First-principles data

When Fm-3m Co2MnSi (111) on a R-3m Bi2GeTe4 (0001) substrate is calculated with r²SCAN+rVV10 (remark: this method failed a lab check: work of separation), the work of separation is 1.89 J/m².

When Sn2Pd5La in Immm, orthorhombic is calculated with r2SCAN, the field gradient Vzz (La) is -5.56 ×10²¹ V/m², the field gradient's asymmetry (La) is 0.98, the quadrupole coupling size (La) is 27.7 MHz, the highest NQR line (La) is 5.32 MHz, the field gradient Vzz (Sn) is -24.0 ×10²¹ V/m² and the field gradient's asymmetry (Sn) is 0.10.

We ran the study of adsorption in HSE06 (starting from r²SCAN's structures) on the (110) surface of SrZn2Ga2N4 in P4/m (slab: large) (remark: at this coverage) and found that its adsorption energy of H by HSE06 is -0.50 eV.

We ran r2SCAN on Hf2TiAl in P4/mmm and found that its reflectance (450 nm) is 57 %, its reflectance (550 nm) is 59 %, its reflectance (633 nm) is 62 % and its reflectance (650 nm) is 62 %.

When Te_Ta in glassy Ta–O (28.6 at.% Ta and 71.4 at.% O) is calculated with HSE06 (remark: this method missed its lab check; a learned potential made the glass), the standard deviation over sites of the vertical level above valence band (charge +1 to 0) is 0.13 eV, the standard deviation over sites of the vertical level above valence band (charge 0 to +1) is 0.41 eV, the standard deviation over sites of the vertical level above valence band (charge 0 to -1) is 0.34 eV and the standard deviation over sites of the vertical level above valence band (charge -1 to 0) is 0.22 eV.

When interstitial Al in InAl3As4 in P-43m is calculated with r²SCAN with HSE06 band edges (remark: further charges may be stable), the unpaired electrons (charge +3) is 0.00, the unpaired electrons (charge +2) is 1 and the unpaired electrons (charge +1) is 0.00.

We ran HISS on AlCuW(11-20) in P3112, trigonal (film thickness 8.8 Å) (remark: doubtful: it includes the strain energy of another functional's geometry) and found that its surface energy is 2.3 J/m2.

We ran r2SCAN on Sc4RhGa3 in Pmm2 and found that its states at the Fermi level is 0.61 per eV per atom.

We ran r2SCAN on γ-TiH in P42/mmc, tetragonal and found that its mean on site force constant (Ti) is 172 N/m and its mean on site force constant (H) is 106 N/m.

We ran r²SCAN+rVV10 on GaIn2YBr6 in R3, rhombohedral and found that its electron effective mass is 1.60 m_e.

When Pd7Tb3P4 in C2/m, monoclinic is calculated with r2SCAN, the plasma frequency is 2.61 eV, the rms Fermi velocity is 2.84 ×10⁵ m/s, the resistivity times mean free path is 23.0 ×10⁻¹⁶ Ω m², the lowest plasma frequency is 2.20 eV, the highest plasma frequency is 2.98 eV and the resistivity times mean free path along best axis is 18.1 ×10⁻¹⁶ Ω m².

We ran HISS on cubic Hf3N4 in I-43d (-1.2% uniaxial strain along [111]) and found that its calculated smallest direct gap is 2.435 eV, its hole mass (harmonic mean over directions) is 0.485 m_e, its energy relative to the unstrained cell is 1.557 meV/atom and its uniaxial stress, positive in tension is -3.946 GPa. Experimentally, unstrained Hf3N4 (I-43d) has a band gap of 1.8 eV (at an unstated temperature, by x-ray absorption and emission).

We ran HSE06 on Zn_Ga (q = 0) in Ga2ZnCu9 in P4/mmm, tetragonal (simulation box of 48 atoms) and found that its density of states within about 0.4 eV of the Fermi level is 0.219 states/eV per atom.

When TaBiSrO6(0001) in P-31c, trigonal (terminated by a half-occupied layer of Sr, with 3 O beneath) is calculated with r2SCAN, the calculated gap at face is 2.02 eV.

When RhO2 in P42/mnm, tetragonal is calculated with r2SCAN, the mean phonon frequency (Rh) is 270 cm-1 and the mean phonon frequency (O) is 515 cm-1.

When V_Cd in InCd2AgS4 in I-42m, tetragonal is calculated with r²SCAN+rVV10 with HSE06 band edges (remark: further charges may be stable), the emission width at 300 K (electron capture at charge -1) is 0.29 eV.

We ran r²SCAN+U on NiLiNa3TeO6 in C2, monoclinic and found that its hole mass (along b) is 13 m_e, its hole mass (at 3° from the normal to the ab plane) is 20 m_e and its hole mass (at 3° from a) is 40 m_e.

We ran r²SCAN+rVV10 on K5OIBr2 in Immm and found that its electron density of states mass is 0.39 m_e, its effective density of conduction states at 300 K is 6.1e+18 per cm³, its distance to the next conduction band is 1.37 eV, its hole mass is 2.0 m_e, its hole density of states mass is 6.6 m_e and its effective density of valence states at 300 K is 4.3e+20 per cm³.

We ran HSE06 on Fe5Sr4BaO15 in Cmmm, orthorhombic and found that its calculated gap of one spin is 1.84 eV.

We ran r2SCAN on Hf10Ga6N in P-31m (+1.5% shear strain between [11-20] and [1-100]) and found that its density of states within about 0.4 eV of the Fermi level is 0.605 states/eV per atom, its energy relative to the unstrained cell is 0.911 meV/atom and its shear stress is 1.143 GPa.

When Pt2Pd8Sb in C2/m, monoclinic is calculated with r2SCAN, the permittivity at 633 nm (ε1) is -14 and the permittivity at 633 nm (ε2) is 20.

We ran r²SCAN+U on CaBiNiO5 in P21/c and found that its volume is 15 Å³/atom.

When W2Rb2O7 in P21/c, monoclinic is calculated with r2SCAN, the lattice thermal conductivity along a at 300 K by the Boltzmann equation in r2SCAN is 3.81 W/(m K), the lattice thermal conductivity along b at 300 K by the Boltzmann equation in r2SCAN is 0.67 W/(m K), the lattice thermal conductivity along c at 300 K by the Boltzmann equation in r2SCAN is 2.43 W/(m K), the free path beyond which half of the heat is carried at 300 K by the Boltzmann equation in r2SCAN is 4.1 nm, the mean lattice thermal conductivity with one isotope of each element at 300 K by the Boltzmann equation in r2SCAN is 2.31 W/(m K) and the share of the heat-carrying phonons' scattering that is by four-phonon collisions at 300 K by the Boltzmann equation in r2SCAN is 12.1 %.

When rhombohedral perovskite CoLaO3 is calculated with r²SCAN+U, the vibrational free energy (50 K) is 60 meV/atom, the vibrational free energy (100 K) is 59 meV/atom, the vibrational free energy (200 K) is 49 meV/atom, the vibrational free energy (298 K) is 32 meV/atom, the vibrational free energy (600 K) is -59 meV/atom and the vibrational free energy (1000 K) is -236 meV/atom.